DFT results

Q: What does r2SCAN+rVV10 give for AsSe2 in C2/m, No. 12?
A: The mean As Bader volume is 20.3 Å³ and the mean Se Bader volume is 27.1 Å³.

Task: estimate the r2SCAN result for MgZnGe in P4/nmm, No. 129.
Answer: net magnetic moment μ 0.0 Bohr magnetons per atom

Q: What does r2SCAN+rVV10 give for a cubic Y3Al5O12(110)/half-Heusler NbFeSb(110) stack?
A: The shortest interatomic distance across the interface is 1.88 Å.

Q: What does HSE06 give for the N_O-Ga_i associate in beta-gallium(III) oxide in C2/m, No. 12?
A: The complex binding energy (> 0 is attractive) for (N_O-Ga_i)^•• formed from N_O′ + Ga_i^••• is 2.22 eV and the complex binding energy (> 0 is attractive) for (N_O-Ga_i)^× formed from N_O′ + Ga_i^• is 1.05 eV.

Q: What does r2SCAN+rVV10 with HSE06 band edges give for a Cd(0001) contact to ML HfSe2 (remark: this method failed a lab check: a barrier's change between two contacts, against spectra)?
A: The n-type Schottky barrier height is 0.199 eV and the p-type Schottky barrier height is 0.938 eV.

Q: What does r2SCAN give for NdEr3S6 in P2_1/m, No. 11?
A: The highest polar LO phonon frequency is 354 1/cm.

Q: What does r2SCAN give for Y2RhZn in P2_1/m, No. 11?
A: The imaginary part of the interband dielectric function at 3 eV is 12 and the imaginary part of the interband dielectric function at 5 eV is 5.1.

Q: What does r2SCAN give for Ac3UO6Cl3 in P6_3/m, No. 176?
A: The principal EFG component V_zz at the Ac site is -8.99 ×10²¹ V/m², the quadrupole asymmetry parameter for actinium is 0.74, the principal EFG component V_zz at the U site is -105 ×10²¹ V/m², the quadrupole asymmetry parameter for uranium is 0.00, the principal EFG component V_zz at the O site is 1.18 ×10²¹ V/m² and the quadrupole asymmetry parameter for oxygen is 0.61.

In the lab, BaZn(BO3)F (P-6) shows a volume of 13.59 Å³/atom (diffraction).
Q: What does r2SCAN+rVV10 give for BaZn(BO3)F in P-6?
A: The V/N is 13 Å^3/atom.

Task: estimate the r2SCAN+SOC result for electrons in Sb2O3 in Pccn.
Answer: absolute Seebeck coefficient S(T = 300 K) at doping level N = 1e+18 cm⁻³ -481 μV/K, absolute Seebeck coefficient S(T = 300 K) at doping level N = 1e+19 cm⁻³ -286 μV/K, absolute Seebeck coefficient S(T = 300 K) at doping level N = 1e+20 cm⁻³ -115 μV/K and absolute Seebeck coefficient S(T = 300 K) at doping level N = 1e+21 cm⁻³ -31 μV/K

Q: What does PBEsol give for Sr4CdS5 in I4/m, No. 87 (remark: doubtful)?
A: The harmonic mean of the directional hole effective masses is 0.561 m_e.

Q: What does r2SCAN with HSE06 band edges give for the point defect F_O in alpha-magnesium sulfate (site 8f at 0 0.25 0.06, in the growth that favours it most)?
A: The defect formation energy at mid-gap is 2.01 eV.

Task: estimate the r2SCAN+rVV10 result for C9H8MnO8 in P-1.
Answer: average Bader charge of Mn 1.62 e, average Bader charge of H 0.44 e, average Bader charge of C 0.56 e and average Bader charge of O -1.28 e

Q: What does WC give for CaInVF6 in P312, No. 149?
A: The max. atomic spin moment m_s is 1.807 μ_B.

Q: What does r2SCAN+SOC give for mobile holes (h⁺) in RbDyS2 in R-3m, No. 166?
A: The absolute Seebeck coefficient S(T = 900 K) at doping level N = 1e+18 cm⁻³ is 713 μV/K, the absolute Seebeck coefficient S(T = 900 K) at doping level N = 1e+19 cm⁻³ is 515 μV/K, the absolute Seebeck coefficient S(T = 900 K) at doping level N = 1e+20 cm⁻³ is 322 μV/K and the absolute Seebeck coefficient S(T = 900 K) at doping level N = 1e+21 cm⁻³ is 158 μV/K.

Task: estimate the LDA result for MoIr4Al5 in P4/mmm, No. 123.
Answer: N(E) within ~0.2 eV of E_F 0.448 states/eV per atom

Task: estimate the r2SCAN result for the 119Sn Mössbauer parameters of Sc3Cu4Sn4 in Immm, No. 71.
Answer: average Mössbauer isomer shift (IS) referenced to CaSnO3 or SnO2 1.65 mm/s

Task: estimate the r2SCAN+rVV10 result for CsUS3 in P6_3/mmc, No. 194.
Answer: abs(C_Q) for S 0.406 MHz and highest zero-field quadrupole resonance frequency of the S nuclei 0.203 MHz

Task: estimate the HSE06 result for BeB2CN4 in Pmn2_1, No. 31.
Answer: V/N 6 Å^3/atom

Q: What does r2SCAN+rVV10 give for Ag3HfTe4 in P-43m, No. 215?
A: The principal EFG component V_zz at the Ag site is -2.93 ×10²¹ V/m², the quadrupole asymmetry parameter for silver is 0.00, the principal EFG component V_zz at the Hf site is 0.00 ×10²¹ V/m², the principal EFG component V_zz at the Te site is -19.5 ×10²¹ V/m² and the quadrupole asymmetry parameter for tellurium is 0.00.

Q: What does r2SCAN+U give for CaNi2O3(O2) in Pmmn, No. 59 (at 600 K)?
A: The median v_g (heat carriers, lowest-κ direction) is 2.3 km s⁻¹ and the τ_median of heat carriers along the axis of smallest κ is 5.0 ps.

Task: estimate the r2SCAN+rVV10 result for Mg2CdZn2Te5 in I-4m2, No. 119.
Answer: computed minimum vertical gap between the valence and conduction bands 1.91 eV and bandgap calculated with spin–orbit coupling (SOC) 1.65 eV

Experiment gives Ga2Se3 (Cc) a band gap of 1.98 eV (β, 300 K, electrical).
Task: estimate the G₀W₀@r2SCAN result for monoclinic gallium(III) selenide (on the r2SCAN structure).
Answer: computed minimum vertical gap between the valence and conduction bands 2.49 eV

Q: What does r2SCAN give for Hf2Au in I4/mmm, No. 139?
A: The superconducting transition temperature for μ* = 0.10 is 0.00 K and the superconducting transition temperature for μ* = 0.16 is 0.00 K.

Task: estimate the r2SCAN+rVV10 result for Bi2O3-La2O3 glass (molar ratio 50:50) (remark: a learned potential made the glass).
Answer: Cahill-Watson-Pohl minimum thermal conductivity at T = 300 K 0.49 W/m-K, Cahill–Pohl κ_min(T → ∞) 0.51 W/m-K, longitudinal sound velocity 3.13 km s⁻¹ and shear wave velocity 1.63 km s⁻¹

Task: estimate the r2SCAN result for La3Zn2Si3 in Cmcm, No. 63.
Answer: imaginary part of the interband dielectric function at 0.5 eV 55, imaginary part of the interband dielectric function at 0.75 eV 31, imaginary part of the interband dielectric function at 1 eV 23, imaginary part of the interband dielectric function at 1.25 eV 20, imaginary part of the interband dielectric function at 1.5 eV 19 and imaginary part of the interband dielectric function at 2 eV 16

Task: estimate the r2SCAN+rVV10 result for a tetragonal TaO2(100)/columbite-type MgNb2O6(100) stack.
Answer: shortest interatomic distance across the interface 2.03 Å and interfacial dipole shift 2.53 eV

Task: estimate the r2SCAN+U shifted to the HSE06 gap result for FeP3O11 in C2/c, No. 15.
Answer: static index of refraction (electronic only) 1.63, ε_∞ 2.66, refractive index at a wavelength of 589 nm 1.65, static electronic birefringence 0.114, birefringence (λ = 589 nm) 0.120 and Abbe number 36

Task: estimate the HSE06 result for a configurationally random alloy of ZnxCd1−xTiO3 (x = 0.5) in R-3, No. 148.
Answer: computed energy band gap 4.8 eV

Q: What does r2SCAN+rVV10 shifted to the HSE06 gap give for C23H27N3O3S in P1, No. 1?
A: The photon energy hν at the 10 per micron onset of direct absorption is 2.07 eV.

Q: What does r2SCAN with HSE06 band edges give for the point defect O_i in Sn3GeO8 in Immm, No. 71?
A: The ZPL position for electron capture by a center of charge +1 is 2.07 eV, the Franck–Condon shift for electron capture at charge +1 is 1.02 eV, the mean phonon energy of the q → q − 1 electron-capture transition with q = +1 is 80 meV, the Huang–Rhys factor (lower bound) for electron capture in the +1 charge state is 12.8, the classical electron capture barrier ΔE_b (initial charge +1) is 0.27 eV and the vertical emission energy for radiative electron capture by the +1 state is 1.05 eV.

Q: What does HSE06 give for diffusion of interstitial He in β-silicon nitride in P6_3/m, No. 176 (q = 0)?
A: The ΔE_m ([0 0 1] direction) is 0.00 eV.